Calculated properties

We ran Stillinger-Weber (force field) on 2H-ZnS (-1% uniaxial strain parallel to [0001]) and found that its energy relative to the unstrained cell is 0.421 meV/atom and its uniaxial stress, positive in tension is -0.684 GPa.

When Ag in Fm-3m is calculated with LDA, the density of states within about 0.2 eV of the Fermi level is 0.263 states/eV per atom, the mean Fermi velocity is 14.19 10⁵ m/s, the Drude plasma energy (mean over directions) is 9.200 eV and the resistivity times mean free path, ρλ (mean over directions) is 8.363 10⁻¹⁶ Ω m². As measured, it has a plasma energy of 8.81 eV.

When Gd2Re2I in P63/mmc is calculated with r2SCAN+rVV10, the shear modulus is 40.1 GPa and the Young's modulus is 102 GPa.

We ran PBE on Fe2PrSi2 in I4/mmm and found that its shear modulus is 79.5 GPa and its Young's modulus is 196 GPa.

We ran r2SCAN+rVV10 on Li2H2SeS in Pma2 and found that its volume is 16.6 Å³/atom.

We ran HSE06, on the structure from r2SCAN+rVV10 on Sr2PI in R-3m and found that its electronic permittivity in HSE06 is 5.04.

We ran r2SCAN on C14 Laves phase ThMn2 in P63/mmc and found that its density is 9.25 g/cm³, its cohesive energy is 4.15 eV/atom and its states at Fermi level is 0.90 per eV per atom.

When Au2Nb3 in I4/mmm is calculated with r2SCAN+rVV10, the volume is 17.5 Å³/atom. Experimentally, Au2Nb3 (I4/mmm) has a volume of 17.34 Å³/atom (diffraction).

We ran PET-OMAD, anharmonic (SCPH) (on a structure that the potential relaxed and DFT didn't) on Zr3Cu4Ba2S10 in C2/m (temperature: 300) and found that its lowest static frequency in the superlattice at 300 K by SCPH in a learned potential is 22 cm⁻¹, its anharmonicity σ at 300 K by SCPH in a learned potential is 0.30, its vibrational free energy at 300 K by SCPH in a learned potential is -18.1 meV per atom and its temperature from which it is stable by SCPH in a learned potential is 0.0 K.

We ran r2SCAN on FeSb2 in Pnnm and found that its formation energy is 0.07 eV/atom. Experiment gives FeSb2 (Pnnm) a formation enthalpy of -15.1 kJ/mol, or -0.0522 eV/atom (298 K).

We ran LDA on KNaH2 in P4/mmm (remark: doubtful: it includes the strain energy of another functional's geometry) and found that its energy of mixing from NaH and KH in the Fm-3m structure is 53.86 meV/atom.

When rock-salt NaCl (6 GPa) is calculated with PET-OMAD-S (machine-learned potential) (remark: without LO-TO splitting), the highest zone-center phonon is 238 cm-1. In experiments on NaCl (Fm-3m), the highest zone-centre phonon is 164 cm⁻¹ (film, far-infrared transmission).

We ran DD-RSH-CAM with spin-orbit coupling on TlF-I and found that its theoretical band gap is 4.63 eV.

We ran r2SCAN on In2Sc in Cmmm and found that its density is 6.73 g/cm³, its energy above competing phases is -19 meV/atom, its cohesive energy is 3.41 eV/atom and its states at Fermi level is 0.45 per eV per atom.

We ran r2SCAN on Al3Pd2NiY3 in P-62m and found that its volume is 19.2 Å³/atom.

When CaLaNiN2 in Cmcm is calculated with r2SCAN, the density is 5.14 g/cm³, the energy above competing phases is 127 meV/atom, the cohesive energy is 4.99 eV/atom and the states at Fermi level is 0.32 per eV per atom.

We ran a test of r2SCAN+U's magnetic order (no splitting calculated) on Mn2OF2 in P-1 and found that its mean altermagnetic splitting in HSE06 is 0.000 eV.

When UB2O6 in Cm is calculated with HSE06, the theoretical band gap is 4.83 eV.

When TiLiSi2O6 in C2/c is calculated with r2SCAN+U, the density is 3.21 g/cm³ and the energy above competing phases is -10 meV/atom.

We ran r2SCAN on C15 HfW2 in Fd-3m and found that its ratio of the density of states at the Fermi level to its mean on the fuller side is 0.32 and its mean density of states on the fuller side is 1.12 per eV per atom.

When monoclinic NbGdO4 is calculated with r2SCAN+rVV10, the formation energy is -3.47 eV/atom.

We ran r2SCAN on Zr6N in P-31m and found that its magnetic moment is 0.00 μB/atom.

We ran the Bethe-Salpeter equation (on r2SCAN's bands) on Tl2PoBr6 in Fm-3m and found that its binding energy of the lowest singlet exciton by the Bethe-Salpeter equation is 0.303 eV, its height of the first bright exciton above the lowest singlet is 0.000 meV, its total oscillator strength of the first bright exciton is 0.93 per nm³ and its height of the lowest singlet exciton above the lowest triplet is 523.6 meV.

When MnRb2Cl4 in I4/mmm is calculated with r2SCAN+rVV10, the largest atomic moment is 4.38 μB, the magnetisation is 0.00 T and the lead of parallel spins over the best other order is -55 meV per magnetic atom. When it is measured, the ordered moment is 4.4 μB (tetragonal, for Mn, 4.2 K).

We ran r2SCAN+D4 on H4P3O2Cl7 in P1 and found that its density is 1.76 g/cm³.

We ran PET-OMAD-S (machine-learned potential) on CdHgS2 in P-4m2 and found that its transverse speed of sound in a polycrystal is 1.586 km/s and its elastic Debye temperature is 182.3 K.

When TiFeSr2O6 in P4/mmm is calculated with r2SCAN+U, the density is 5.32 g/cm³ and the energy above competing phases is 8 meV/atom.

When hcp Mg in P63/mmc (+3% biaxial strain in the (10-10) plane) is calculated with PBEsol (remark: doubtful), the lowest optical phonon at the zone centre (negative if imaginary) is 108.9 cm⁻¹.

When Bi substituting for Co in CoNi2S4 in Fddd (1 in 4) is calculated with PBEsol, the substitution energy is 2.82 eV.

We ran PBEsol on InAl2Cu3O6 in C2/m and found that its formation energy is -1.80 eV/atom.

We ran RPBE on ZrNd3Sb5 in P63/mcm (compare: mixture) (remark: 4f levels left out) and found that its band gap in RPBE is 0.00 eV.

We ran r2SCAN on Tl3Au in Pm-3m and found that its formation energy is 0.06 eV/atom.